When Ni2TaGa (I4/mmm) (no spin) is calculated with r2SCAN, the incompressibility is 208 GPa.

When Al2AsP (R3m) (SL with (m, n) = (1, 1)) is calculated with r2SCAN, the incompressibility is 83 GPa.

When B2 CdSc (Pm-3m) is calculated with PET-OMAD-S (machine-learned potential), the incompressibility is 70 GPa.

We ran PET-OMAD-S (machine-learned potential) on Ag2IrY3 (P-3m1) and found that its incompressibility is 92 GPa.

We ran PET-OMAD-S (machine-learned potential) on AgAl2Cu (R3m) and found that its incompressibility is 101 GPa.

We ran PBEsol on B2 CuSc (Pm-3m) and found that its incompressibility is 99 GPa.

We ran r2SCAN on CdInPt2Rb (I-4m2) and found that its incompressibility is 72 GPa.

We ran Stillinger-Weber (force field) on Cd2ZnSeTe2 (I-4m2) and found that its incompressibility is 49 GPa.

We ran PBEsol on tetragonal PtS (uniaxially strained by -1.5% along [001]) and found that its incompressibility is 154 GPa.

We ran PBEsol on rock-salt PbTe (Fm-3m) (at 1 GPa) and found that its incompressibility is 50 GPa. Measurements on PbTe (rock-salt, Fm-3m) at ambient pressure find a bulk modulus of 41 GPa.

We ran r2SCAN on Al3Ge2NiSm3 (P-62m) and found that its incompressibility is 88 GPa.

When MgTe2Zn (R3m) is calculated with PET-OMAD-S (machine-learned potential), the incompressibility is 41 GPa.

We ran LDA on rock-salt SeSr (Fm-3m) and found that its incompressibility is 50 GPa. Experiment gives SeSr (Fm-3m) a bulk modulus of 46.7 GPa (298 K, isothermal).

When pyrite-type RuS2 (Pa-3) is calculated with PBEsol, the incompressibility is 197 GPa.

When InPd2Y (Fm-3m) is calculated with PET-OMAD-S (machine-learned potential), the incompressibility is 111 GPa.

When CrHfSi (Pnma) (spin-paired calculation) is calculated with r2SCAN, the incompressibility is 188 GPa.

When Ca3PtSi5 (P-62m) is calculated with r2SCAN, the incompressibility is 79 GPa.

When rock-salt ClCs is calculated with PET-OMAD-S (machine-learned potential), the incompressibility is 15 GPa. In experiments on ClCs (phase not stated), the bulk modulus is 18.2 GPa (adiabatic).

We ran PBEsol on wurtzite BP (under 4 GPa pressure) and found that its incompressibility is 185 GPa. Experimentally, BP (F-43m) at ambient pressure has a bulk modulus of 172 GPa.

When HfN2Zr (R3m) is calculated with PBEsol, the incompressibility is 198 GPa.

We ran PBEsol on wurtzite CdS and found that its incompressibility is 62 GPa. Measurements on CdS (P63mc) find a bulk modulus of 61.4 GPa (hexagonal, single crystal, 293 K, Reuss value from single-crystal elastic constants).

We ran PBEsol on c-BN (under 5 GPa pressure) and found that its incompressibility is 405 GPa. Experiment gives BN (zinc blende, F-43m) at ambient pressure a bulk modulus of 395 GPa (single crystal, 295 K, x-ray diffraction in diamond anvil cell).

When Ca3N4SrZn2 (Amm2) is calculated with PBEsol, the incompressibility is 83 GPa.

We ran r2SCAN on Ce2InNi2 (P4/mbm) and found that its incompressibility is 91 GPa.